galena (lead sulphide), interstitial Ta atom (Ta<sub>i</sub>), in the growth that favours it most
functional: r2SCAN+rVV10 with HSE06 band edges
remark: further charges may be stable
formation energy (E<sub>F</sub> = E<sub>g</sub>/2): 2.60 eV

CoAl3O6 (space group R3)
functional: r2SCAN+U
averaged Co self-IFC: 521 N/m
averaged Al self-IFC: 332 N/m
averaged O self-IFC: 307 N/m

CrCuSrS<sub>3</sub> (space group Cmcm, no. 63)
functional: r²SCAN
CBM effective mass: 1.00 mₑ

MoCl<sub>6</sub> (space group P-31m, no. 162), at 1.5 GPa
functional: HSE06+D3
ΔV/V<sub>0</sub>: -12.45 %

In<sub>2</sub>O<sub>3</sub> (indium sesquioxide) (space group Pbcn, no. 60)
functional: r2SCANh
remark: without LO-TO splitting
ω<sub>max</sub>(Γ): 632 cm-1
measured: In2O3 (cubic bixbyite, Ia-3): highest zone-centre phonon 628 cm⁻¹ (powder, 300 K, Raman scattering)

tetragonal BiOCl (space group P4/nmm), O on Cl's site
functional: r2SCAN+rVV10 with HSE06 band edges
charge-state transition level (0/1-) referenced to the VBM: 1.06 eV
charge-state transition level (0/1-) under the CBM: 2.52 eV

Zn<sub>2</sub>Ni<sub>7</sub>Ca<sub>3</sub> (space group R-3m, no. 166)
functional: r²SCAN
ε″ (interband, 3 eV): 8.1
ε″ (interband, 5 eV): 4.9

ZnIrMnV (space group F-43m, no. 216)
functional: r2SCAN + spin-orbit coupling
Mn orbital magnetic moment (spin quantization axis along a): 0.030 μB
Ir orbital magnetic moment (spin quantization axis along a): 0.064 μB

B2O3 (space group C2/c)
functional: r²SCAN
ρ: 2.32 g/cm^3
formation energy with respect to competing phases: 32 meV atom⁻¹
crystal binding energy relative to isolated atoms: 6.69 eV per atom
measured: B2O3 (amorphous): density 1.84 g/cm³ (glass, relative density); B2O3 (phase not stated): cohesive energy 3145.7 kJ/mol (298 K, standard enthalpy of atomisation)

VCrFeSi (space group F-43m)
functional: r²SCAN
saturation magnetization: 0.26 T
spin polarization at E<sub>F</sub>: -100 %

Sr3Mn2WO9 (space group P-3m1)
functional: r2SCAN+U
Sr 4d PDOS at E<sub>F</sub> (states/eV/Sr atom): 0.00
Mn 3d PDOS at E<sub>F</sub> (states/eV/Mn atom): 0.099
W 5d PDOS at E<sub>F</sub> (states/eV/W atom): 0.007
O 2p PDOS at E<sub>F</sub> (states/eV/O atom): 0.015

FrKF2 (space group R-3m)
functional: r2SCAN+SOC
volume per atom: 23.7 Å³/atom

MnMgTe<sub>2</sub> (space group P-4m2, no. 115), temperature: 300
functional: Boltzmann equation in the hybrid HSE06
remark: without scattering by spins
orientationally averaged κ<sub>ph</sub> at room temperature from the BTE with HSE06 force constants: 12.13 W/m·K
κ<sub>L</sub> along the lowest-κ direction at room temperature (HSE06, BTE): 11.80 W/m·K
ratio of κ<sub>L</sub> along the most conductive direction to that along the least conductive at room temperature (Boltzmann transport, HSE06): 1.08

tetragonal CsAuI3 perovskite (space group I4/mmm)
functional: r2SCAN+rVV10
energy above the ground-state hull: 0.0 meV atom⁻¹
crystal binding energy relative to isolated atoms: 2.61 eV per atom
ρ: 5.83 g/cm^3
formation energy per atom including spin-orbit coupling: -0.804 eV per atom

HfCu<sub>4</sub>S<sub>4</sub> (space group I-42m, no. 121)
functional: r²SCAN
highest polar longitudinal optical phonon frequency: 418 cm-1

SbSeS<sub>5</sub> (space group P1, no. 1)
functional: r2SCAN + spin-orbit coupling
equilibrium electron-hole pair density of the undoped crystal at 900 K: 7.8e+15 cm^-3